Calculated properties

Li3O4Ta (space group P2/c, #13) was studied in DFT-r2SCAN, where its lattice vibrational entropy at 50 K equals 6.4 J/(mol K), its lattice vibrational entropy at 100 K equals 25.6 J/(mol K), its lattice vibrational entropy at 200 K equals 82.4 J/(mol K), its lattice vibrational entropy at 298 K equals 135.2 J/(mol K), its lattice vibrational entropy at 600 K equals 254.4 J/(mol K) and its lattice vibrational entropy at 1000 K equals 351.2 J/(mol K).
Within DFT-r2SCAN, Ba2PtSi3 (space group Pmm2, #25) is found to have a hull distance of 33 meV atom⁻¹, a cohesive energy of 4.69 eV per atom, a density of states at the Fermi level of 0.49 per eV per atom, a bare Sommerfeld coefficient of 6.96 mJ/(mol K²), a theoretical density of 5.98 g/cm³ and a formation enthalpy with spin-orbit coupling of -0.728 eV per atom.
Within PBEsol+DMFT, a Heusler AlCo2Ta(110) slab (8.3 Å thin film) is found to have an electronic specific heat coefficient of 14.832 mJ/(mol K²).
MgZn6Zr5 (space group Immm, #71) was studied in DFT-r2SCAN, where its hull distance equals 29 meV atom⁻¹, its cohesive energy equals 3.53 eV per atom, its density of states at the Fermi level equals 0.52 per eV per atom, its bare Sommerfeld coefficient equals 14.8 mJ/(mol K²) and its theoretical density equals 6.66 g/cm³.
Within PBEsol+DMFT, an AlCoGe(100) slab (space group P4/nmm, #129) (9.7 Å thin film) is found to have an electronic specific heat coefficient of 6.087 mJ/(mol K²).
Within DFT-r2SCAN, V6RhPt (space group Pm-3) is found to have a hull distance of 4 meV atom⁻¹, a cohesive energy of 5.32 eV per atom, a density of states at the Fermi level of 1.08 per eV per atom, a bare Sommerfeld coefficient of 20.32 mJ/(mol K²), a theoretical density of 9.26 g/cm³ and a formation enthalpy with spin-orbit coupling of -0.431 eV per atom.
GdNi4As2 (space group P42/mnm) was studied in PBEsol+DMFT, where its electronic specific heat coefficient equals 14.952 mJ/(mol K²).
Within DFT-r2SCAN, LaMg6Sn2 (space group P4/mmm, #123) is found to have a hull distance of 48 meV atom⁻¹, a cohesive energy of 2.59 eV per atom, a density of states at the Fermi level of 0.35 per eV per atom, a bare Sommerfeld coefficient of 7.38 mJ/(mol K²), a theoretical density of 3.87 g/cm³ and a formation enthalpy with spin-orbit coupling of -0.291 eV per atom.
Within DFT-r2SCAN, NNb3Ni (space group Cmcm, #63) is found to have a hull distance of 93 meV atom⁻¹, a cohesive energy of 6.42 eV per atom, a density of states at the Fermi level of 1.06 per eV per atom, a bare Sommerfeld coefficient of 12.50 mJ/(mol K²) and a theoretical density of 8.44 g/cm³.
BiNa3O4 (space group P2/c, #13) was studied in DFT-r2SCAN, where its heat capacity at constant volume (50 K) equals 27.2 J/(mol K), its heat capacity at constant volume (100 K) equals 76.0 J/(mol K), its heat capacity at constant volume (200 K) equals 140.0 J/(mol K), its heat capacity at constant volume (298 K) equals 167.2 J/(mol K), its heat capacity at constant volume (600 K) equals 190.4 J/(mol K) and its heat capacity at constant volume (1000 K) equals 196.0 J/(mol K).
Within r2SCAN+rVV10, CuMo6Se6 (space group C2/m, #12) is found to have a hull distance of 83 meV atom⁻¹, a cohesive energy of 4.77 eV per atom, a density of states at the Fermi level of 0.38 per eV per atom, a bare Sommerfeld coefficient of 11.7 mJ/(mol K²) and a theoretical density of 6.79 g/cm³.
Within DFT-PBEsol, AlNbO4 (space group P2/c) is found to have a softest optical mode frequency at q = 0 (negative if unstable) of 153.8 cm-1, an average high-frequency dielectric constant of 5.046, a mean linear thermal expansivity at 300 K of 4.323 ppm/K, an overall Grueneisen parameter (T = 300 K) of 0.899, a Cp at 300 K of 106.32 J/(mol K) and a S(298.15 K) of 86.16 J/(mol K). In experiments on AlNbO4 (C2/m), the heat capacity is 98.88 J/(mol K) (polycrystal, 273 K, DSC).
Ca2Ni3O8 (space group C2/m) was studied in r2SCAN+U, where its heat capacity at constant volume (50 K) equals 17 J/(mol K), its heat capacity at constant volume (100 K) equals 68 J/(mol K), its heat capacity at constant volume (200 K) equals 168 J/(mol K), its heat capacity at constant volume (298 K) equals 230 J/(mol K), its heat capacity at constant volume (600 K) equals 295 J/(mol K) and its heat capacity at constant volume (1000 K) equals 313 J/(mol K).
Within r2SCAN+rVV10, amorphous Zr53Ti47 oxide (remark: a learned potential made the glass) is found to have a vibrational entropy at 300 K of 2.15 k_B per atom and a ZPE of 71.7 meV atom⁻¹.
La2AsSe (space group P4/mmm) was studied in DFT-PBEsol, where its S(298.15 K) equals 155.68 J/(mol K).
C2H7GdO8S (space group P-1, #2) was studied in r2SCAN+rVV10, where its lattice vibrational entropy at 50 K equals 17 J/(mol K), its lattice vibrational entropy at 100 K equals 68 J/(mol K), its lattice vibrational entropy at 200 K equals 167 J/(mol K), its lattice vibrational entropy at 298 K equals 253 J/(mol K), its lattice vibrational entropy at 600 K equals 452 J/(mol K) and its lattice vibrational entropy at 1000 K equals 638 J/(mol K).
Within DFT-r2SCAN, Al3Y5 (space group P63/mcm, #193) is found to have a hull distance of 44 meV atom⁻¹, a cohesive energy of 4.25 eV per atom, a density of states at the Fermi level of 1.20 per eV per atom, a bare Sommerfeld coefficient of 22.64 mJ/(mol K²) and a theoretical density of 3.94 g/cm³.
Bi5In7 (space group Cm, #8) was studied in r2SCAN+rVV10, where its hull distance equals 78 meV atom⁻¹, its cohesive energy equals 2.56 eV per atom, its density of states at the Fermi level equals 0.44 per eV per atom, its bare Sommerfeld coefficient equals 12.4 mJ/(mol K²), its theoretical density equals 8.60 g/cm³ and its formation enthalpy with spin-orbit coupling equals 0.050 eV per atom.
Within r2SCAN+U, BaFeO10Si4 (space group P21212, #18) is found to have a heat capacity at constant volume (50 K) of 53 J/(mol K), a heat capacity at constant volume (100 K) of 114 J/(mol K), a heat capacity at constant volume (200 K) of 205 J/(mol K), a heat capacity at constant volume (298 K) of 262 J/(mol K), a heat capacity at constant volume (600 K) of 344 J/(mol K) and a heat capacity at constant volume (1000 K) of 376 J/(mol K).
a-Nb-Si (30 at.% Si, balance Nb) was studied in DFT-r2SCAN (remark: a learned potential made the glass), where its density of states at the Fermi level equals 0.61 per eV per atom and its noninteracting Sommerfeld coefficient equals 1.7 ×10⁻⁴ k_B/K per atom.
Mg2ScSi2 (space group P21/c, #14) was studied in PET-MAD, harmonic, on a structure that the potential relaxed and DFT didn't, where its upper-to-lower edge frequency ratio of the lowest phonon band gap (machine-learning potential, 1 if no gap) equals 1, its EZP (ML potential) equals 44.7 meV atom⁻¹ and its vibrational entropy at 298 K by a learned potential equals 122.5 J/(mol K).
Ni2Si3 (space group P63/mmc, #194) was studied in r2SCAN, harmonic, at constant volume, where its harmonic heat capacity at 298 K by r2SCAN equals 107.5 J/(mol K).
Within DFT-r2SCAN, GeS5Sc5 (space group C2/m, #12) is found to have a hull distance of 6 meV atom⁻¹, a cohesive energy of 5.50 eV per atom, a density of states at the Fermi level of 0.21 per eV per atom, a bare Sommerfeld coefficient of 5.4 mJ/(mol K²) and a theoretical density of 3.48 g/cm³.
Within PBEsol+DMFT, an AlLaMgNi(110) slab (space group Cmc21, #36) (4.0 Å thin film) is found to have an electronic specific heat coefficient of 12.244 mJ/(mol K²).